DFT results

When Ag₂CaF₆Sr [P2₁/c] is calculated with r²SCAN, the shear modulus of elasticity is 16.7 GPa, the modulus of elasticity is 45.9 GPa, the Poisson ratio is 0.37, the calculated density is 4.75 g cm⁻³, the bulk modulus B is 59.2 GPa and the universal elastic anisotropy (AU) is 0.91.
When CdErGa [P6̄2m] is calculated with r²SCAN, the density of states at the Fermi energy is 0.12 per eV per atom.
When jeppeite (K₂O₁₃Ti₆) (calculated at 600 K) is calculated with r²SCAN, the third-order anharmonic force in classically sampled thermal configurations as a percent of the harmonic force is 20, the percentage share of four-phonon interactions in the scattering of heat-conducting phonons is 12 and the 100 × κC/(κP + κC) is 39.
We ran r²SCAN with HSE06 band edges on brownmillerite Al₂Ca₂O₅ (remark: only lower bounds) and found that its p-type Fermi-level pinning energy relative to the valence band maximum is 0.32 eV and its n-type doping limit below the CBM is 0.65 eV.
When RaTlBi [P3m1] is calculated with r²SCAN shifted to the HSE06 gap+SOC, the calculated absorption onset relative to the band gap is 0.09 eV, the direct absorption edge (α = 10 μm⁻¹) is 0.52 eV, the direct-transition absorption coefficient α(589 nm) is 49 per μm and the ideal solar conversion efficiency of a 0.5 micron thick PV cell without phonon-assisted absorption is 3.9 %.
We ran SevenNet-l3i5 (machine-learned potential) on MnNi6Cd [P4/mmm] (remark: without LO-TO splitting) and found that its top zone-centre optical mode is 256 1/cm.
When GeIn₄Se₈Sn [R3m] is calculated with r²SCAN+rVV10, the ΔEf is -0.49 eV atom⁻¹.
When Mg3Pt2Sn2 [P63/mmc] is calculated with r²SCAN, the average Bader charge of Mg is 1.54 e, the average Bader charge of Pt is -2.59 e and the average Bader charge of Sn is 0.28 e.
We ran r²SCAN+rVV10 on a-Sb₃₀Se₇₀ and found that its formation energy is -0.103 eV atom⁻¹.
We ran r²SCAN on F₄SbTl [P2₁/c] and found that its E_hull is 0.0 meV/atom, its cohesive energy per atom is 3.69 eV atom⁻¹, its calculated density is 6.26 g cm⁻³ and its formation enthalpy with spin-orbit coupling is -2.295 eV atom⁻¹.
We ran r²SCAN on In₂LaPt₄Y [P6̄m2] and found that its single-crystal elastic constant C11 is 186 GPa, its single-crystal elastic constant C12 is 115 GPa, its single-crystal elastic constant C13 is 84.3 GPa, its single-crystal elastic constant C33 is 155 GPa and its single-crystal elastic constant C44 is 40.5 GPa.
When Ba₃BiIr₂O₉ [C2/c] is calculated with r²SCAN, the electric field gradient Vzz at Bi is 2.14 ×10²¹ V/m², the Bi quadrupolar coupling magnitude is 21.9 MHz and the max. NQR freq. (Bi) is 3.62 MHz.
We ran r²SCAN on MgRhSrZn₂ [P4/mmm] and found that its R at λ = 450 nm is 34 %, its R at λ = 550 nm is 39 %, its R at λ = 633 nm is 37 % and its R at λ = 650 nm is 36 %.
When Mg₁₉N₁₈Zn₈ [R3m] is calculated with r²SCAN, the shear modulus of elasticity is 78 GPa and the modulus of elasticity is 195 GPa.
When BrCrO₃Sr₂ [P4/nmm] is calculated with r²SCAN+U+rVV10, the 1D u_rms(Sr) at 0 K is 0.039 angstrom, the 1D u_rms(Cr) at 0 K is 0.037 angstrom, the 1D u_rms(O) at 0 K is 0.059 angstrom and the 1D u_rms(Br) at 0 K is 0.045 angstrom.
We ran r²SCAN+rVV10 on SiTe [Cmc21] and found that its layer exfoliation energy is 19.3 meV/Å^2, its exfoliation energy is 75 meV/atom, its ionisation energy of the monolayer is 4.64 eV and its monolayer electron affinity χ is 3.90 eV.
We ran r²SCAN on Mn4AlGeC2 [P-6m2] and found that its Ge quadrupolar coupling magnitude is 72.8 MHz, its max. NQR freq. (Ge) is 12.1 MHz, its electric field gradient Vzz at C is 0.45 ×10²¹ V/m² and its EFG asymmetry parameter η at the C site is 0.00.
We ran r²SCAN on O₅Sc₂Sr₃Te [P4/mmm] and found that its K0 is 89 GPa.
When an indium germanate (110) (C2/m)/titanium dioxide (100) (P4₂/mnm) junction is calculated with r²SCAN+rVV10 with HSE06 band edges, the band offset VBM(In₂Ge₂O₇) − VBM(TiO₂) is -0.653 eV and the band offset CBM(In₂Ge₂O₇) − CBM(TiO₂) is -0.150 eV.
We ran PBEsol on AlCuHg₂Te₄ [Pmn2₁] (uniaxial strain ∥ [100]: -1%) and found that its median energy of optical transitions is 3.166 eV, its E_strain is 0.506 meV/atom and its uniaxial stress (tension positive) is -0.512 GPa.
When AmNbO₆Ra₂ [Fm3̄m] is calculated with r²SCAN, the Nb–O nearest-neighbor distance is 2.01 angstrom, the Am–O nearest-neighbor distance is 2.33 angstrom and the Ra–O nearest-neighbor distance is 3.07 angstrom.
When orthorhombic F₂Sr is calculated with r²SCAN, the mean atomic volume is 14.7 A^3/atom. Experiment gives F2Sr (Fm-3m) a volume of 15.54 Å³/atom (diffraction).
We ran r²SCAN+rVV10 on Ba2SnTe2S2 [P21/m] (at 300 K) and found that its third-order anharmonic force in classically sampled thermal configurations as a percent of the harmonic force is 20, its percentage share of four-phonon interactions in the scattering of heat-conducting phonons is 16 and its 100 × κC/(κP + κC) is 14.
We ran HSE06 on ruthenium incorporated on the antimony sublattice in Cu₃SbSe₄ [I4̄2m] (site fraction 1/4) and found that its mean density of states in a window of roughly ±0.4 eV centred on EF is 0.171 states/eV per atom.